Compound; Space group; Case; Theory; Remark; Result; observed
Ti2AlN; P63/mmc, hexagonal; at 5 GPa; DFT (PBEsol); -; volume 12.5 Å3/atom; -
TiTaSi2; P4/mmm, tetragonal; -; MACE-MPA-0 (machine-learned potential); -; bulk elastic modulus 127 GPa; -
SiOs; Pm-3m; -; PET-MAD-S 1.6 (machine-learned potential); -; "G_Hill 140.2 GPa; Hill-averaged Young's modulus 356.2 GPa; stiffness matrix element C11 440.8 GPa; stiffness matrix element C12 167.3 GPa; stiffness matrix element C44 142.6 GPa; VRH Poisson's ratio 0.270"; -
NaLiSnTe2; P4/nmm, tetragonal; start: r²SCAN; G0W0 from r2SCAN; -; "minimum over k of E_c(k) − E_v(k) in r2SCAN-based G0W0 1.15 eV; lowest direct bandgap relative to the fundamental bandgap (one-shot GW from r2SCAN) 0.00 eV"; -
NaMnGe2O6; C2/c, monoclinic; -; DFT (PBEsol); -; "largest atomic magnetic moment 3.10 μB; magnetization 0.00 T; magnetic energy difference ΔE = E_other − E_FM (lowest-energy other order) -2 meV per magnetic atom"; ordered moment 1.92 μB (for Mn, 3 K, neutron powder diffraction)
LiFe6Si3Ge; R3m, rhombohedral; -; PW91; -; "density of states within about 0.4 eV of the Fermi energy 0.746 states/eV per atom; degree of spin polarisation around E_F -58.16 %; maximum atom-resolved spin moment 1.546 μB"; -
Ca3Y5Ni4Si8; Pm, monoclinic; -; DFT (r2SCAN); -; magnetic moment 0.00 μ_B/atom; -
WNbS3Te; P3m1, trigonal; -; PBE+D3(BJ); -; volume 19.2 Å3/atom; -
InAlP2S8; P222; -; rev-vdW-DF2; -; "density ρ 2.38 g/cm^3; decomposition energy (negative if stable) 69 meV atom⁻¹"; -
Mn3Co3GaSi; P4mm, tetragonal; -; SevenNet-l3i5 (machine-learned potential); doubtful: it relaxed to a cell whose proportions differ from the given one's by over 8%; "G_Hill 69.99 GPa; Hill-averaged Young's modulus 189.3 GPa; stiffness matrix element C11 282.5 GPa; stiffness matrix element C12 146.5 GPa; stiffness matrix element C13 205.6 GPa; stiffness matrix element C33 249.4 GPa"; -
Rb2NaYF6; Fm-3m, cubic; -; DFT (PBE); -; bulk elastic modulus 33 GPa; -
Ca3SbCl9; Pm-3m; -; DFT (r2SCAN); -; ε_elec from r2SCAN 4.42; -
PaRuSbAs; P4/nmm, tetragonal; -; DFT (PBE); -; formation energy -0.67 eV atom⁻¹; -
RbCuF3; I4/mcm, tetragonal; -; a test of r2SCAN's magnetic order (no splitting calculated); -; average altermagnetic spin splitting (HSE06) 0.000 eV; -
TaNb2N5; Cmcm, orthorhombic; -; DFT (r2SCAN); -; formation energy -1.14 eV atom⁻¹; -
Sr2SnTe3; Imm2; gap: HSE06, wavelength: 589, thickness: 500; an independent-particle absorption spectrum (r2SCAN, shifted to HSE06's gap); -; "calculated offset of the absorption edge above E_g 0.00 eV; refractive index n (λ = 589 nm) 3.93; birefringence at 589 nm 1.364"; -
NaAgCrO4; I-4, tetragonal; -; DFT (PBE); -; "density ρ 3.27 g/cm^3; energy of cohesion 4.39 eV atom⁻¹"; -
CoFeF6; P2/m, monoclinic; double counting: following, kelvin: 600; PBEsol+DMFT at 600 K, paramagnetic; -; "energy gap from paramagnetic DMFT 4.3 eV; maximum persistent local magnetic moment along one axis in the paramagnetic state (DMFT) 4.8 μB; largest single-axis instantaneous local moment from dynamical mean-field theory 4.81 μB"; -
Mo2O3; Pbcn; -; r2SCAN+U; -; "density ρ 6.86 g/cm^3; decomposition energy (negative if stable) 20 meV atom⁻¹"; -
Tc2AlSi2; I4/mmm, tetragonal; -; DFT (PBE); -; formation energy -0.58 eV atom⁻¹; -
SnSi3; P3m1; +2% biaxial strain in the (0001) plane; DFT (r2SCAN); -; lattice strain perpendicular to the (0001) planes -0.576 %; -
rock-salt HfC; -; +3% uniaxial strain along [001]; PET-OMAD-S (machine-learned potential); -; lowest Γ-point phonon frequency excluding acoustic modes (imaginary reported as negative) 293.9 1/cm; -
LiTaO2F2; P4/nmm, tetragonal; -; hybrid DFT (HSE06); -; calculated energy gap 3.51 eV; -
Fe2VAl; Fm-3m, cubic; -; DFT (r2SCAN); -; magnetic moment 0.00 μ_B/atom; -
In3SbTe2; I4/mmm, tetragonal; -; r2SCAN+rVV10; -; "total solar absorptance of a smooth, flat surface 41 %; localized surface plasmon resonance quality factor −ε_1/ε_2 at 633 nm 0.00; optical reflectance for 633 nm light 51 %; daylight transmittance at a film thickness of 10 nm 17 %; reflectance difference between polarizations at 633 nm 5 points; second-highest principal plasma energy divided by the highest 1"; -
InB3N4; P-43m; -; DFT (PBEsol); -; average electron effective mass 0.93 m_0; -
Al2PAs; P3m1, trigonal; +3% uniaxial strain along [0001], other dimensions held; DFT (LDA); -; total (electronic + ionic) dielectric constant 11.2; -
inverse spinel NiFe2O4; Imma, orthorhombic; double counting: following, kelvin: 600; PBEsol+DMFT at 600 K; -; magnetic-ion contribution to the states at the poorer edge of the DMFT gap (0 if there is no gap or a wide band sets it) 45 %; -
B19 WIr; Pmma, orthorhombic; -; PBEsol+SOC; -; "density of states within about 0.2 eV of the Fermi energy 0.623 states/eV per atom; ⟨v_F⟩ 5.338 10⁵ m/s"; -
Tl(IO3)3; R-3, rhombohedral; -; an optimally tuned hybrid (PBE-based); -; "optimally tuned short-range exact-exchange fraction 24.1 %; spread of the Wannier function used for tuning 0.93 Å²"; -
NbTa2; P-3m1; on the lattice of NbMo2; DFT (PBEsol); -; "lowest Γ-point phonon frequency excluding acoustic modes (imaginary reported as negative) 107.3 1/cm; phonon contribution to the basal-plane electrical resistivity at 300 K 13.43 μΩ cm; c-axis ρ_e-ph at 300 K 13.65 μΩ cm; electron-phonon coupling strength λ 0.864; electron mean free path λ (300 K) 4.001 nm"; -
rock-salt LiCl; Fm-3m; +2% biaxial strain in the (001) plane, other dimensions held; HSE06@PBE; -; calculated lowest direct bandgap 7.536 eV; unstrained LiCl (rock-salt, Fm-3m): band gap 9.5 eV (approximate)